DFT results

Task: estimate the r2SCAN with HSE06 band edges result for H_i in SnTe3O8 (Ia-3, no. 206).
Answer: transition level above valence band (+1/-1) 3.81 eV and transition level below conduction band (+1/-1) 0.84 eV

Task: estimate the hybrid DFT (HSE06) result for WPtNi2Al4 (R3m, no. 160).
Answer: density of states within about 0.2 eV of the Fermi level 0.396 states/eV per atom

Task: estimate the hybrid DFT (HSE06) result for beryllium selenide (P6_3/mmc, no. 194).
Answer: calculated least direct gap 3.30 eV
Measurements on BeSe (zincblende, F-43m) find a smallest direct gap of 5.5 eV (direct gap at zone centre).

Q: What does DFT (r2SCAN) give for Zr3Cr2Ga6 (Pmmn, no. 59)?
A: The largest atomic moment is 3.09 μB, the magnetisation is 0.00 T, the size of the spin polarisation at Fermi level is 0.00 % and the lead of parallel spins over the best other order is -238 meV per magnetic atom.

Task: estimate the DFT (r2SCAN) result for BaAuAlGe2 (I4mm, no. 107).
Answer: unscreened plasma energy of free electrons 5.54 eV, least unscreened plasma energy over polarisations 4.19 eV, lowest plasmon 11.83 eV, plasmonic quality −ε1/ε2 at 633 nm 0.37 and sunlight absorbed by an opaque piece 38 %

Q: What does r2SCAN+rVV10 give for C15H12N2O (P-1)?
A: The mean Bader charge (C) is 0.20 e, the mean Bader charge (H) is 0.06 e, the mean Bader charge (O) is -1.19 e and the mean Bader charge (N) is -1.28 e.

Task: estimate the r2SCAN+rVV10 result for FrGd2CuS4 (Cmcm, no. 63).
Answer: mean spins with what they induce (Gd) 7 μB

Task: estimate the v2-sregTM result for a sheet of Te2As2S (two layers, turned 180°, Te over S).
Answer: ionization potential 4.87 eV

Q: What does hybrid DFT (HSE06) give for RbFeCr2O8 (Pnma, no. 62)?
A: The sizes of the largest moments within atomic spheres (Fe) is 4.03 μB.

Q: What does DFT (r2SCAN) give for Fe3ZnN (R-3m, no. 166)?
A: The net magnetic moment is 0.00 μB per atom.
As measured, Fe3ZnN (Pm-3m) has a saturation moment per atom of 0.9576 μB (5 K, magnetometry).

Q: What does DFT (r2SCAN) give for MgIrB (P6222)?
A: The states at the Fermi level is 0.24 per eV per atom.

Task: estimate the r2SCAN+U and HSE06 result for FeTiTaO6 (P42nm).
Answer: strongest infrared line 189 cm-1, strongest infrared line's intensity 5378 km/mol, total infrared intensity 16497 km/mol and highest polar longitudinal frequency 816 cm-1

Q: What does DFT (r2SCAN) give for TaW5Mo3 (P-1, no. 2)?
A: The calculated band gap with spin-orbit coupling is 0.00 eV.

Task: estimate the r2SCAN + spin-orbit coupling result for AgBO2 (I-42d).
Answer: undoped carriers of each sign (900 K) 9.3e+15 per cm³

Task: estimate the DFT (r2SCAN) result for La4RuIr (C2/c, no. 15).
Answer: mean Bader basin volume (La) 29.9 Å³, mean Bader basin volume (Ru) 33.2 Å³ and mean Bader basin volume (Ir) 35.0 Å³

Q: What does DFT (r2SCAN) give for Ni5Pt4Au (P4/mmm, no. 123)?
A: The volume is 13.3 Å³ per atom.

Q: What does hybrid DFT (HSE06) give for 3R-copper aluminum oxide?
A: The calculated band gap is 3.49 eV.

Q: What does DFT (r2SCAN) give for Ru2AgSn4 (R-3m, no. 166)?
A: The formation energy is 0.02 eV per atom.

Task: estimate the r2SCAN+U result for ZnMnIn2O6 (R3, no. 146).
Answer: mean Bader charge (Zn) 1.37 e, mean Bader charge (Mn) 2.00 e, mean Bader charge (In) 1.97 e and mean Bader charge (O) -1.22 e

Q: What does DFT (r2SCAN) give for YPd4CuGa2 (R-3m)?
A: The width of hyperbolic range is 0.00 eV and the mean interband ε2 from 800 to 2500 nm is 31.

Q: What does DFT (r2SCAN) give for aluminum phosphide (I-43d, no. 220)?
A: The density is 2.43 g/cm³ and the cohesive energy is 4.00 eV/atom.
Measurements on AlP (cubic, F-43m) find a density of 2.4 g/cm³ (300 K). Measurements on AlP (sphalerite, F-43m) find a cohesive energy of 4.0513 eV per atom (heat of atomization from formation and evaporation heats).

Task: estimate the DFT (r2SCAN) result for Pb2Se3S (Pm).
Answer: hole mass (harmonic mean over directions) 0.354 m_e and highest zone-centre vibration of the computed cell 366.2 cm⁻¹

Q: What does DFT (r2SCAN) give for CrPt12Cu3 (P4/mmm, no. 123)?
A: The volume is 14.5 Å³ per atom.

Q: What does DFT (r2SCAN) give for Ti2Fe5GaB2 (P4/mbm, no. 127)?
A: The states at the Fermi level per eV per atom of its element (Ti 3d) is 0.33, the states at the Fermi level per eV per atom of its element (Fe 3d) is 0.97, the states at the Fermi level per eV per atom of its element (Ga 4s) is 0.019, the states at the Fermi level per eV per atom of its element (Ga 4p) is 0.10 and the states at the Fermi level per eV per atom of its element (B 2p) is 0.083.